First-principles data

| crystal | space group | theory | result | experiment |
|---|---|---|---|---|
| monoclinic C<sub>14</sub>H<sub>22</sub>O<sub>4</sub> | No. 4 | r²SCAN+rVV10 shifted to the HSE06 gap | refractive index at 589 nm (nearly perpendicular to the ab plane) 1.60; refractive index at 589 nm (along b) 1.62; refractive index at 589 nm (at 4° from a) 1.62 | - |
| trigonal ScMg<sub>3</sub>KSb<sub>4</sub>O<sub>15</sub> | No. 147 | r²SCAN | volume 12.2 Å³/atom | - |
| rhombohedral HgAg<sub>2</sub>CaBr<sub>6</sub> | No. 146 | r²SCAN+rVV10 | formation energy -0.99 eV/atom | - |
| BaNi3V2O8(OH)2 | R-3m | r²SCAN+U | field gradient Vzz (Ba) -17.6 ×10²¹ V/m²; field gradient's asymmetry (Ba) 0.00; quadrupole coupling size (Ba) 100 MHz; highest NQR line (Ba) 50.2 MHz; field gradient Vzz (Ni) -9.24 ×10²¹ V/m²; field gradient's asymmetry (Ni) 0.09 | - |
| monoclinic MgSr<sub>3</sub>Ge<sub>2</sub>O<sub>8</sub> | No. 15 | r²SCAN shifted to the HSE06 gap | refractive index at long wavelengths 1.77; electronic permittivity 3.12; refractive index at 589 nm 1.79; birefringence at long wavelengths 0.025; birefringence at 589 nm 0.026; Abbe number 52 | - |
| orthorhombic FeReP | No. 62 | PBEsol | lattice constant a 5.695 Å; lattice constant b 3.731 Å; lattice constant c 6.514 Å; density 13.10 g/cm³; mean distance to the nearest neighbour 2.201 Å; shortest distance between two atoms 2.151 Å | a = 5.509, b = 3.688, c = 6.714 Å (powder X-ray diffraction, on the paper's own axes) |
| RbHSeO4 | P212121 | HSE06 | theoretical least direct gap 6.06 eV | - |
| rhombohedral Pt<sub>3</sub>Sr<sub>2</sub>O<sub>8</sub> | No. 166 | r²SCAN | field gradient Vzz (Sr) -10.2 ×10²¹ V/m²; field gradient's asymmetry (Sr) 0.00; quadrupole coupling size (Sr) 75.5 MHz; highest NQR line (Sr) 12.6 MHz | - |